Simulation summary

| crystal | space group | method | result | experimental value |
|---|---|---|---|---|
| BiSiTe2Ti2 | P-4m2 | BEEF-vdW | elastic stiffness c33 145.3 GPa; elastic stiffness c44 34.42 GPa; VRH Poisson's ratio 0.286 | - |
| Pt2Cu3 | P4/mmm | DFT-PBEsol | elastic stiffness c33 219.4 GPa; elastic stiffness c44 113.1 GPa; VRH Poisson's ratio 0.357 | - |
| RbCaF3 | Pm-3m | RPBE | elastic stiffness c33 80.3 GPa; elastic stiffness c44 19.7 GPa; elastic stiffness c66 19.7 GPa | - |
| CrAs | Pnma | RPBE | elastic stiffness c33 132 GPa; elastic stiffness c44 45.8 GPa; elastic stiffness c66 93.5 GPa | - |
| paraelectric SbSI | Pnma | r2SCAN+D4 | elastic stiffness c33 29.4 GPa; elastic stiffness c44 18.9 GPa; elastic stiffness c66 7.0 GPa | - |
| hashemite (BaCrO4) | - | r2SCAN0 | elastic stiffness c33 111 GPa; elastic stiffness c44 2.8 GPa; elastic stiffness c66 19.5 GPa | - |
| hcp Lu | - | DFT (r2SCAN) | elastic stiffness c33 103 GPa; elastic stiffness c44 36.3 GPa; elastic stiffness c66 33.0 GPa | C33 = 80.86 GPa (hcp, single crystal, 300 K, adiabatic), C44 = 26.79 GPa (single crystal, ultrasonic), C66 = 27.1 GPa (hcp, single crystal, 300.1 K) |
| A15 GeV3 | Pm-3n | DFT (r2SCAN) | elastic stiffness c33 294 GPa; elastic stiffness c44 61.2 GPa; elastic stiffness c66 61.2 GPa | C44 = 70 GPa (A15) |
| lead chromium oxide PbCrO4 | P21/c | optB88-vdW | elastic stiffness c33 79.9 GPa; elastic stiffness c44 25.5 GPa; elastic stiffness c66 17.2 GPa | - |
| bismuth manganese telluride Bi2MnTe4 | R-3m | optB88-vdW | elastic stiffness c33 38.4 GPa; elastic stiffness c44 20.2 GPa; elastic stiffness c66 20.6 GPa | - |
| TaNbPt4Al6 | I4/mmm | DFT-PBEsol | elastic stiffness c33 176.8 GPa; elastic stiffness c44 89.35 GPa; VRH Poisson's ratio 0.350; speed of sound (longitudinal, polycrystalline) 4.657 km/s; transverse elastic wave velocity in the polycrystal 2.235 km/s; Debye temperature (elastic) 302.8 K | - |
| Ta6WPd intermetallic | I4/mmm | hybrid DFT (HSE06) | elastic stiffness c33 260.7 GPa; elastic stiffness c44 112.0 GPa; VRH Poisson's ratio 0.328; speed of sound (longitudinal, polycrystalline) 4.525 km/s; transverse elastic wave velocity in the polycrystal 2.291 km/s; Debye temperature (elastic) 295.4 K | - |
| AlC3Ta4 MAX phase | - | RPBE | elastic stiffness c33 403 GPa; elastic stiffness c44 133 GPa; elastic stiffness c66 158 GPa | - |
| magnesite (MgCO3) | R-3c | AM05 | elastic stiffness c33 141 GPa; elastic stiffness c44 51.4 GPa; elastic stiffness c66 86.1 GPa | C33 = 156 GPa (magnesite, 298 K), C44 = 58.4 GPa (Brillouin scattering), C66 = 93 GPa (Brillouin scattering) |
| AgCu2In4 intermetallic | R-3m | DFT (r2SCAN) | elastic stiffness c33 123.7 GPa; elastic stiffness c44 31.74 GPa; VRH Poisson's ratio 0.334; speed of sound (longitudinal, polycrystalline) 3.657 km/s; transverse elastic wave velocity in the polycrystal 1.827 km/s; Debye temperature (elastic) 222.1 K | - |
| calcium lanthanum selenide CaLa2Se3 | P-3m1 | DFT-PBEsol | elastic stiffness c33 94.17 GPa; elastic stiffness c44 54.21 GPa; direction-averaged ω_p 3.365 eV; basal-plane Drude plasma energy ħω_p 3.866 eV; c-axis Drude plasma frequency 2.020 eV; direction-averaged ρλ 23.53 10⁻¹⁶ Ω m² | - |